an estimate of Ce³⁺'s light (PBEsol ΔSCF and a learned potential's force constants) predicts that Ca3PbSe4 in Pmmm has a predicted Stokes shift ΔS of the Ce³⁺ activator of 0.19 eV and an est. emission FWHM per band (Ce³⁺ doublet, 300 K) of 168 meV.

an estimate of Ce³⁺'s light (PBEsol ΔSCF and a learned potential's force constants) predicts that NaYSe2 in R-3m has a predicted Stokes shift ΔS of the Ce³⁺ activator of 0.19 eV and an est. emission FWHM per band (Ce³⁺ doublet, 300 K) of 167 meV.

an estimate of Ce³⁺'s light (PBEsol ΔSCF and a learned potential's force constants) predicts that CaAl2SiO6 in P2_1/c has a predicted Stokes shift ΔS of the Ce³⁺ activator of 0.33 eV and an est. emission FWHM per band (Ce³⁺ doublet, 300 K) of 236 meV.

an estimate of Ce³⁺'s light (PBEsol ΔSCF and a learned potential's force constants) predicts that Ba2SrH4(CN2) in P4/mbm has a predicted Stokes shift ΔS of the Ce³⁺ activator of 0.67 eV and an est. emission FWHM per band (Ce³⁺ doublet, 300 K) of 430 meV.